According to r2SCAN+rVV10, Al1 Ba1 Sr1 Zn1 in R3m, no. 160 has a color coordinate L* of 80, an a* value of -3, a b* (CIELAB color) of 14 and a CIE 1976 a,b chroma of 15. According to r2SCAN meta-GGA, Ni9ZnSi2 in P4/mmm has a ρλ product along the least favorable axis of 20.1 ×10⁻¹⁶ Ω m² and a current spin polarization of 5 %. According to r2SCAN meta-GGA, Be1 Nb1 Si1 in Immm, no. 71 has a total magnetic moment per atom of 0.00 Bohr magnetons per atom. According to r2SCAN+rVV10 with HSE06 band edges, R32 Ni3S2(10-11) on Cm B4C(010) (remark: this method failed a lab check: a barrier's change between two metals on one substrate) has an electron barrier height of 2.17 eV and a hole barrier height of 1.61 eV. At the r2SCAN+U level, Co2TeO3 in C2/c shows a 3d-projected electron count per Co site in the occupied bands of 7.2, a cobalt 3d band centre (filled states only, valence band top at zero) of -4.29 eV, a 5s-projected electron count per Te site in the occupied bands of 1.6, a tellurium 5s band centre (filled states only, valence band top at zero) of -11.08 eV, a 5p-projected electron count per Te site in the occupied bands of 3.0 and a tellurium 5p band centre (filled states only, valence band top at zero) of -3.90 eV. At the DFT-LDA level, hexagonal MnCoGe (biaxially strained by +1.6% in the (101̄0) plane) shows an average DOS within approximately ±0.2 eV of the Fermi level of 0.885 states/eV per atom, a spin polarization near EF of -30.45 % and a highest spin moment of any atom of 2.841 Bohr magnetons. Experiment gives MnCoGe (hexagonal Ni2In-type, P63/mmc) an ordered moment of 2.4 μB (for Mn, NMR). At the r2SCAN meta-GGA level, γ-Bi₂WO₆ shows a lowest principal piezoelectric d coefficient (E ∥ polar axis) of -3.1 pC/N, a k²_max (thickness-shear mode) of 42.9 %, a max. clamped-film piezoelectric constant e31,f of 2.44 C/m2 and a (e31,f²/ε)_max of 15.0 GPa. At the MACE-MPA-0 (machine-learned potential) level, Y2HfC3 in I4/mmm shows a K0 of 136 GPa. At the r2SCAN+U level, Mg1 Mn2 O4 in I4₁/amd, no. 141 (temperature: 600 K) shows a κL along a of 11 W/(m·K), a phonon thermal conductivity along b of 11 W/(m·K) and a κph ∥ c of 6.3 W/(m·K). At the r2SCAN + SOC level, electrons in the conduction band of Ba4 O1 Sn2 in P2₁/m, no. 11 (remark: The undoped crystal's own electrons and holes change the coefficient by 10 μV/K or more up to 10²⁰ per cm³ at 300 K, up to 10²⁰ at 600 K and up to 10²¹ at 900 K, and the second set's often at heavier doping and lower temperature too. Those values hang on the overlap, and on giving electrons and holes the same relaxation time. r2SCAN can close a real gap. HSE06 gives these bands no gap) shows a Seebeck coefficient (1e+18 cm⁻³ doping, 600 K) of -21 μV K⁻¹, a Seebeck coefficient (1e+19 cm⁻³ doping, 600 K) of -24 μV K⁻¹, a Seebeck coefficient (1e+20 cm⁻³ doping, 600 K) of -55 μV K⁻¹ and a Seebeck coefficient (1e+21 cm⁻³ doping, 600 K) of -73 μV K⁻¹. At the r2SCAN+rVV10 level, melt-quenched amorphous Pb₂₁.₃Bi₁₂.₈Te₈.₅O₅₇.₄ (remark: a learned potential made the glass) shows a mass density of 7.73 g/cc. At the r2SCAN meta-GGA level, Hg1 Na1 in Pmma, no. 51 (pressure: 4 GPa, input cell: Cmcm) shows a volume per atom of 21.7 Å³/atom. In experiments on Hg1 Na1 (Cmcm) at ambient pressure, the volume is 25.26 Å³/atom (diffraction). At the HSE06 + SOC level, valence-band holes in Pd1 Pt1 S2 in Pmmm, no. 47 shows a Seebeck coefficient (1e+18 cm⁻³ doping, 300 K) of 511 μV K⁻¹, a Seebeck coefficient (1e+19 cm⁻³ doping, 300 K) of 321 μV K⁻¹, a Seebeck coefficient (1e+20 cm⁻³ doping, 300 K) of 170 μV K⁻¹ and a Seebeck coefficient (1e+21 cm⁻³ doping, 300 K) of 74 μV K⁻¹. At the r2SCAN meta-GGA level, Au2 Ni1 Ti1 in Pmmn, no. 59 shows an average volume of titanium atoms by Bader partitioning of 9.6 Å^3, an average volume of nickel atoms by Bader partitioning of 12.7 Å^3 and an average volume of gold atoms by Bader partitioning of 19.0 Å^3. According to vdW-DF2, Ag1 Cu1 Ga2 Ta4 in Pm, no. 6 has a computed energy band gap of 0.00 eV. At the r2SCAN meta-GGA level, Co1 Ir1 P2 Sr1 in I4̄m2, no. 119 shows a principal EFG component Vzz at the Sr site of -2.35 ×10²¹ V/m², an EFG asymmetry parameter η at the Sr site of 0.00, an absolute value of the nuclear quadrupole coupling constant of strontium of 17.3 MHz, a Sr NQR frequency ν_NQR (highest line) of 2.89 MHz, a principal EFG component Vzz at the Co site of -3.48 ×10²¹ V/m² and an EFG asymmetry parameter η at the Co site of 0.00. At the r2SCAN+rVV10 level, CsAuS in Cmcm shows a K0 of 19 GPa. At the r2SCAN+rVV10 level, P2 Se6 Sr2 in P2₁/c, no. 14 (temperature: 600 K) shows a frequency at which the normalised accumulated lattice thermal conductivity for 100 nm crystallites reaches 50% of 32 1/cm and a frequency at which the normalised accumulated lattice thermal conductivity for 100 nm crystallites reaches 90% of 88 1/cm. According to HSE06 hybrid DFT, C1 Ge1 Si5 Sn1 in Pmm2, no. 25 has a volume per atom of 19.0 Å³/atom. According to r2SCAN meta-GGA, B4 Co5 La2 in Fmmm, no. 69 has an enthalpy of formation of -0.35 eV/atom. At the DFT-LDA level, C6 Ge2 Mo2 Zr5 in P6₃/mmc, no. 194 shows a shear modulus of 122 GPa and a Young's modulus E of 310 GPa. At the r2SCAN+rVV10 level, a (101̄1)-oriented surface of Bi1 In1 Te2 in R3̄m, no. 166 (half a plane of In termination above Te) shows an electron work function of 4.13 eV. At the r2SCAN meta-GGA level, Cd1 Cs2 Se8 Sn3 in P2₁2₁2₁, no. 19 shows an enthalpy of formation of -0.80 eV/atom. At the r2SCAN with HSE06 band edges level, N_S in B1 Li3 S3 in Pnma, no. 62 (position 8d, fractional coordinates 0.08, 0.59, 0.24, growth limit with the lowest E_form for this defect) shows an E_f(q = +1, EF = E_VBM) of 2.58 eV, an E_f(q = 0, EF = E_VBM) of 3.45 eV and an E_f(q = -1, EF = E_VBM) of 5.10 eV. According to r2SCAN+U, O5 Ta1 W1 in C2/c, no. 15 has a volume per atom of 12.2 Å³/atom. According to r2SCAN meta-GGA, Pd1 Y2 Zn7 in P4̄m2, no. 115 has an enthalpy of formation of -0.42 eV/atom. At the PET-OMat-S (machine-learned potential) level, Ag1 Br6 Ca2 Li1 in R3, no. 146 (uniaxially strained by +4.5% along [11̄00], zero transverse strain) shows a lowest optical-branch frequency at the BZ center (negative for an imaginary mode) of 24.33 1/cm. At the PET-OMat-S (machine-learned potential) level, Fe8 Hf3 Zr1 in R3m, no. 160 shows a K0 of 114 GPa. At the PBEsol+D3(BJ) level, HgZn7S7Se in P3m1 shows a direction-averaged hole mass mh (harmonic mean) of 0.297 m0. At the vdW-DF-cx level, a neutral Ge-on-Si antisite (site 2 of 3) in Sn6Ge7Si3 in Pm (32-atom cell, from the pure elements) (remark: doubtful: it includes the strain energy of another functional's geometry) shows a ΔEf of -0.10 eV. At the r2SCAN meta-GGA level, LaMg2Al2 in I4/mmm shows a K0 of 55 GPa. According to GGA-PBEsol, Cd2 Mg3 S6 Zn1 in P3m1, no. 156 has a Debye characteristic temperature from elastic data of 280.8 K.